DFT results

Experimentally, AgCl (Fm-3m) has a volume of 21.33 Å³/atom (diffraction). When chlorargyrite (AgCl) is calculated with DFT-r2SCAN, the volume is 21.3 Å³ per atom.
When Sr3ZnTa2O9 in P-3m1 is calculated with DFT-r2SCAN, the volume is 12.9 Å³ per atom.